First-principles data

Ruddlesden-Popper Sr3Mn2O7 by r²SCAN+U => magnetic moment per atom 0.00 μ_B/atom
InIrTeS3 (P3m1) by r²SCAN+rVV10 => magnetic moment per atom 0.00 μ_B/atom
chlorothionite (K2Cu(SO4)Cl2) by r2SCAN meta-GGA => magnetic moment per atom 0.10 μ_B/atom
Ba2CuO3 (Immm) by r2SCAN meta-GGA => magnetic moment per atom 0.00 μ_B/atom
hexagonal V4InAlN2 (P-6m2) by r2SCAN meta-GGA => magnetic moment per atom 0.00 μ_B/atom
CrCoPt6 (P4/mmm) by r2SCAN meta-GGA => magnetic moment per atom 0.00 μ_B/atom
hexagonal ScInS2 (P63/mmc) by HSE06 hybrid DFT => magnetic moment per atom 0.00 μ_B/atom
tetragonal VOsPt2 (P4/mmm) by optB88-vdW => magnetic moment per atom 0.07 μ_B/atom
Cs3Sc2PaSe6 (C2/m) by r²SCAN+rVV10 => magnetic moment per atom 0.00 μ_B/atom
monoclinic chromium niobate (CrNbO4) (P2/c) by r²SCAN+U => magnetic moment per atom 0.00 μ_B/atom
LiPrS2 (R-3m) by PBEsol+SOC => magnetic moment per atom 0.49 μ_B/atom
trigonal Ba2Co2AlF11 (P32) by r²SCAN+U => magnetic moment per atom 0.00 μ_B/atom
monoclinic VTc2O8 (C2/m) by r²SCAN+rVV10 => magnetic moment per atom 0.00 μ_B/atom
tetragonal FeAl2B2 (P4/mbm) by r2SCAN meta-GGA => magnetic moment per atom 0.00 μ_B/atom
tetragonal V2MoFe (P4/mmm) by r2SCAN meta-GGA => magnetic moment per atom 0.15 μ_B/atom
triclinic BaPuO4(OH)·H2O (P-1) by r2SCAN meta-GGA => magnetic moment per atom 0.00 μ_B/atom
rhombohedral Y4C2F (R3m) by HSE06 hybrid DFT (remark: the magnetic order is undecided) => magnetic moment per atom 0.04 μ_B/atom
trigonal ferrous chloride (FeCl2) (P-3m1) by r²SCAN+U+rVV10 => magnetic moment per atom 0.00 μ_B/atom; vs experimental value: FeCl2 (R-3m): saturation moment per atom 1.467 μB (single crystal, in a saturating field, 4.2 K, saturation magnetisation above the metamagnetic transition)
tetragonal AlMnNi2C (P4/mmm) by HSE06 hybrid DFT => magnetic moment per atom 0.60 μ_B/atom
tetragonal YMn2SnSi (I4mm) by r2SCAN meta-GGA => magnetic moment per atom 0.00 μ_B/atom
Sc3N2 (R-3m) by r2SCAN meta-GGA => magnetic moment per atom 0.00 μ_B/atom
tetragonal TaNiCo2 (P4/mmm) by SOGGA11 => magnetic moment per atom 0.18 μ_B/atom
tetragonal MnNi12Zn3 (P4/mmm) by r2SCAN meta-GGA => magnetic moment per atom 0.57 μ_B/atom
orthorhombic CsCl2F (Pnma) by r2SCAN meta-GGA => magnetic moment per atom 0.00 μ_B/atom